Ba$_3$SrPb$_2$S$_8$ [C2, #5] | DFT (r2SCAN) (remark: without LO-TO splitting) | maximum zone-center phonon frequency (no LO-TO splitting): 310 cm^-1
Cs$_2$VO(P$_2$O$_7$) [Pnma, #62] | r²SCAN+U (remark: without LO-TO splitting) | maximum zone-center phonon frequency (no LO-TO splitting): 1255 cm^-1
NbCu$_2$ [I4/mmm, #139] | DFT (r2SCAN) (remark: without LO-TO splitting) | maximum zone-center phonon frequency (no LO-TO splitting): 226 cm^-1
ScZnAlO$_4$ [Imma, #74] | DFT (PBEsol) (remark: without LO-TO splitting) | maximum zone-center phonon frequency (no LO-TO splitting): 677 cm^-1
CuAuIn$_2$Te$_4$ [I$\bar{4}$, #82] | r²SCAN+rVV10 (remark: without LO-TO splitting) | maximum zone-center phonon frequency (no LO-TO splitting): 176 cm^-1
HgZn4Se2Te3 [R3m] | Stillinger-Weber (force field) (remark: without LO-TO splitting) | maximum zone-center phonon frequency (no LO-TO splitting): 314 cm^-1
SnSbAs$_2$ [R3m, #160] | r²SCAN+rVV10 (remark: without LO-TO splitting) | maximum zone-center phonon frequency (no LO-TO splitting): 207 cm^-1
ZrS$_2$ (zirconium disulfide) [R$\bar{3}$m, #166], ε$_{biax}$ = +1% in the (0001) plane, all other strains zero | rVV10 (remark: without LO-TO splitting) | maximum zone-center phonon frequency (no LO-TO splitting): 324 cm^-1; vs lab value: unstrained ZrS2 (1T trigonal, P-3m1): highest zone-centre phonon 334 cm⁻¹ (300 K, micro-Raman spectroscopy)